Formula  Space group  System  Method  Remark  Calculated electronic band gap [eV]  lab value
diboron hexahydride  No. 14  -  HSE06 hybrid DFT  -  6.8  -
GaGeSiAs  No. 160  -  r2SCAN meta-GGA  -  1.0  -
CaAl2Si2-type BaCd2As2  -  -  HSE06@PBE  -  0.9  band gap 0.73 eV (powder, photoluminescence)
RbPaO3  No. 166  -  HSE06 hybrid DFT  -  4.6  -
Ba2Lu2O5  No. 55  -  HSE06 hybrid DFT  -  4.3  -
Zn2In2N3F  No. 115  start: r²SCAN  GW (G₀W₀@r2SCAN)  -  1.3  -
In6WO12  No. 148  -  r2SCAN meta-GGA  -  2.7  -
RbRhTe2  No. 166  -  HSE06 hybrid DFT  -  1.1  -
CeAsN  No. 129  -  r2SCAN meta-GGA  -  0.0  -
ScInN2  No. 115  -  GW (G₀W₀@PBE)  -  2.1  -
TlSbSeS  No. 6  -  HSE06 hybrid DFT  -  0.9  -
Er11Au3  P21/m  -  r2SCAN meta-GGA  4f levels left out  0.0  -
PbSnI4  No. 10  -  HSE06 hybrid DFT  -  2.5  -
Na2PtBr6  P-31m  -  HSE06 hybrid DFT  -  2.1  -
Al4P3As  No. 115  -  HSE06@PBE  -  2.1  -
Cs3LiPb4  No. 63  -  HSE06 hybrid DFT  -  0.4  -
LiPaO3  No. 63  -  HSE06 hybrid DFT  -  4.2  -
AlBP2  No. 115  -  GW (G₀W₀@PBE)  -  1.4  -
PdTe2  P-3m1  -  r2SCAN+rVV10  -  0.0  band gap 0 eV (a metal, no gap)
CuHgTeBr  No. 51  -  HSE06 hybrid DFT  -  1.9  -
Ba2ZnSe2F2  No. 115  -  r2SCANh  -  2.9  -
BaInGa  No. 12  -  r2SCAN meta-GGA  -  0.0  -
TiNbAlC  No. 187  -  DFT-LDA  -  0.0  -
body-centered cubic strontium  -  -  DFT-LDA  -  0.0  Sr (fcc, Fm-3m): band gap 0 eV (a metal, no gap)
Ca2AlSbO6  No. 14  -  r2SCAN meta-GGA  -  4.1  -
B2NP  No. 25  under an applied pressure of 1.5 GPa  revPBE+D3(BJ)  -  0.3  -
Rb3PO4  P213  -  HSE06 hybrid DFT  -  5.6  -
manganese dichloride  No. 58  -  HSE06 hybrid DFT  -  4.8  -
In3N2P  No. 156  -  DFT (PBE)  -  0.0  -
PaPS  No. 139  -  r2SCAN+rVV10  -  0.0  -
KCuO  No. 139  -  DD-r2SCANH with spin-orbit coupling  -  3.9  -
ScAuGe  No. 216  with the lattice vectors of ScAuSn  DFT-LDA  -  0.3  -